DFT-r2SCAN run on LiFeZnP2 in Pccm, No. 49 finished: atomic volume = 17.7 Å³ per atom
DFT-r2SCAN run on HoAgF4 in I41/amd, No. 141 finished: atomic volume = 13.9 Å³ per atom
DFT-r2SCAN run on LiMnOCl in C2/m, No. 12 finished: atomic volume = 13.3 Å³ per atom
r2SCAN+rVV10 run on Tl2Hg3Ge2Te8 in C2 finished: atomic volume = 34.0 Å³ per atom
PET-MAD-S 1.6 (machine-learned potential) run on B3 BeTe, biaxially strained by +3.6% in the (110) plane finished: atomic volume = 24.0 Å³ per atom
GFN1-xTB (tight binding) run on zinc-blende AlAs in F-43m finished: atomic volume = 21.7 Å³ per atom [observed: volume = 22.67 Å³/atom (diffraction)]
r2SCAN+rVV10 run on PdNb2S5 in Cmcm, No. 63 finished: atomic volume = 20.6 Å³ per atom
r2SCAN+rVV10 run on MgSn2F6 in P3m1, No. 156 finished: atomic volume = 14.7 Å³ per atom
DFT-r2SCAN run on SrBiI in P4/nmm, No. 129 finished: atomic volume = 36.0 Å³ per atom
r2SCAN+rVV10 run on rock-salt ScN, under 6 GPa pressure finished: atomic volume = 11.1 Å³ per atom [observed: ScN (Fm-3m) at ambient pressure: volume = 11.46 Å³/atom (diffraction)]
DFT-r2SCAN run on Th3Si3PH2 in P-62m, No. 189 finished: atomic volume = 19.3 Å³ per atom
DFT-PBEsol run on TaWGe in P3m1, No. 156 finished: atomic volume = 16.9 Å³ per atom